Computed values

ordered Zr0.5Ti0.5Te2 (space group P2/m), -2% uniaxial strain parallel to [001]; rVV10 (remark: without LO-TO splitting); highest zone-center phonon: 231 cm-1
Pt1 Ti3 (space group P63/mmc); DFT (PBEsol); volume: 15.7 Å³/atom [experimental value: Pt1 Ti3 (Pm-3n): volume 15.91 Å³/atom (diffraction)]
Cr1 La3 O12 Ti3 (space group P1); r2SCAN+U; electron density of states mass: 2.6 m_e; effective density of conduction states at 300 K: 1e+20 per cm³; distance to the next conduction band of its spin: 0.22 eV; hole mass: 11 m_e; hole density of states mass: 15 m_e; effective density of valence states at 300 K: 1.5e+21 per cm³
Bi1 Ni2 Sc2 (space group P4/mbm); r2SCAN meta-GGA; interband ε2 (0.5 eV): 30; interband ε2 (0.75 eV): 28; interband ε2 (1 eV): 34; interband ε2 (1.25 eV): 26; interband ε2 (1.5 eV): 28; interband ε2 (2 eV): 23
Co2 Fe4 Si1 Sn1 (space group P-4m2); r2SCAN meta-GGA; field gradient Vzz (Si): 0.16 ×10²¹ V/m²; field gradient's asymmetry (Si): 0.00
Co1 Ir1 Sc1 Ti1 (space group F-43m); r2SCAN meta-GGA; nearest neighbours (Sc–Co): 2.70 Å; nearest neighbours (Ti–Co): 2.70 Å; nearest neighbours (Ti–Ir): 2.70 Å
Ti3Zr3VBi2 (space group P-62m), on the lattice of Hf3Zr3VBi2; r2SCAN meta-GGA; mean distance to the nearest neighbour: 2.825 Å; mean distance from the Ti site to its 2 nearest neighbours: 2.588 Å
Co4 Rh3 (space group I4/mmm); r2SCAN meta-GGA; nearest neighbours (Co–Co): 2.47 Å; nearest neighbours (Co–Rh): 2.58 Å
ordered In0.6Al0.4P (space group R3m); r2SCAN meta-GGA; lattice constant a: 4.049 Å; lattice constant c: 49.74 Å; density: 3.902 g/cm³; mean distance to the nearest neighbour: 2.448 Å; shortest distance from P to its first shell of neighbours: 2.355 Å; longest distance from P to its first shell of neighbours: 2.563 Å
Bi1 Ir1 Sc4 (space group P21/m); r2SCAN meta-GGA; magnetic moment: 0.19 μB/atom
antifluorite dimagnesium silicide; rev-vdW-DF2 (remark: without LO-TO splitting); highest zone-center phonon: 275 cm-1 [experimental value: highest zone-centre phonon 267 cm⁻¹ (at 300 K)]
HfWO4 (space group Cmmm); r2SCAN+U; electron effective mass: 1.10 m_e
Ba1 O3 Ta1 (space group Pm-3m), (100) face; r2SCAN+rVV10; surface energy: 1.52 J/m2
Ag4Zn5 (space group I4/mmm); r2SCAN meta-GGA; unscreened plasma energy of free electrons: 8.97 eV; lowest plasmon: 9.65 eV; plasmonic quality −ε1/ε2 at 633 nm: 1.5; sunlight absorbed by an opaque piece: 18 %; daylight through a 10 nm film: 28 %; width of hyperbolic range: 0.00 eV
Cs2 Fe1 Li3 O4 (space group Ibam); r2SCAN+U; magnetic moment: 0.00 μB/atom
Cd1 Pb6 Se7 (space group I4/mmm), -1% biaxial strain parallel to (110); HSE06 hybrid DFT; volume: 28.2 Å³/atom